Experimental results

Fe2CuO4 (Fd-3m, 56 atoms per cell, 298 K, powder XRD) | experimental | cell volume 594 Å³
Co4Ta2O9 (trigonal buckled honeycomb, P-3c1, Z = 2, single crystal X-ray diffraction) | experimental | cell volume 327 Å³
FeO (cubic, Fm-3m, 8 atoms per cell) | experimental | cell volume 79 Å³
Ni (cubic, Fm-3m, 4 atoms per cell) | experimental | cell volume 44 Å³
EuCrO3 (Pnma, 20 atoms per cell, 295 K, powder XRD) | experimental | cell volume 225 Å³
KLuS2 (R-3m, hexagonal axes, Z = 3, 301 K, diffraction) | experimental | cell volume 295 Å³
LuB6O9(OH)3 (R3c, hexagonal axes, 132 atoms per cell) | experimental | cell volume 1240 Å³
Cs2NaYbBr6 (elpasolite (cubic K2NaAlF6 type), Fm-3m, 40 atoms per cell, powder X-ray diffraction) | experimental | cell volume 1420 Å³
La3AuSiS7 (P63, Z = 2, single crystal, 100 K, single-crystal X-ray diffraction) | experimental | cell volume 544 Å³
GdPdBi (F-43m, 12 atoms per cell, 300 K, powder X-ray diffraction) | experimental | cell volume 300 Å³
InP (zincblende, F-43m, 8 atoms per cell) | experimental | cell volume 202 Å³
NdPt2 (Fd-3m, Z = 8, diffraction) | experimental | cell volume 456 Å³